W3Nb2 [I4/mmm] | SevenNet-0 (machine-learned potential) (remark: without LO-TO splitting) | highest optical phonon frequency at Γ: 168 cm-1
carbon [R-3m], -4.5% (0001) biaxial strain | r2SCAN+rVV10 | average volume per atom: 8 Å³ per atom; vs expt.: unstrained C (Fd-3m): volume = 5.67 Å³/atom (diffraction)
cubic Laves phase HfV2, -1% (001) biaxial strain | SevenNet-0 (machine-learned potential) | average volume per atom: 16 Å³ per atom; vs expt.: unstrained HfV2 (Fd-3m): volume = 16.80 Å³/atom (diffraction)
(100)-oriented TaW surface [Cmmm], d_slab = 4.8 Å | r2SCAN | surface energy γ: 3.7 J m-2
SrHfN2 [P4/nmm] | HSE06 | average volume per atom: 17 Å³ per atom
Nb2CN [P3m1] | vdW-DF2 | heat of formation: -0.6 eV/atom
Ti2Fe [I4/mcm] | LDA | average volume per atom: 14 Å³ per atom
LiN3 [R-3m] | HSE06@PBE | calculated energy gap: 4.9 eV
CdP4 [P21/c] | DD-r2SCANH with spin-orbit coupling | calculated energy gap: 1.0 eV; vs expt.: band gap = 0.91 eV
TaNb2CO2 [Cm], uniaxial strain ∥ [010]: +0.5% | PET-OMat-S (machine-learned potential) | average volume per atom: 11 Å³ per atom
zinc-blende aluminum arsenide [F-43m] | PBEsol on HSE06 bands with spin–orbit coupling | 300 K electron mobility averaged over x, y and z: 458.6 cm² V⁻¹ s⁻¹ | isotropically averaged hole mobility (T = 300 K): 188.2 cm² V⁻¹ s⁻¹; vs expt.: electron mobility = 280 cm²/(V s) (300 K, Hall mobility, highest experimental value), hole mobility = 0.02 m²/(V s) (zincblende, 298 K)
Sr2CoO2Cl2 [I4/mmm] | r2SCAN+U | ρ_calc: 4.47 g/cm³ | energy above the lowest-energy combination of other phases: -33 meV atom⁻¹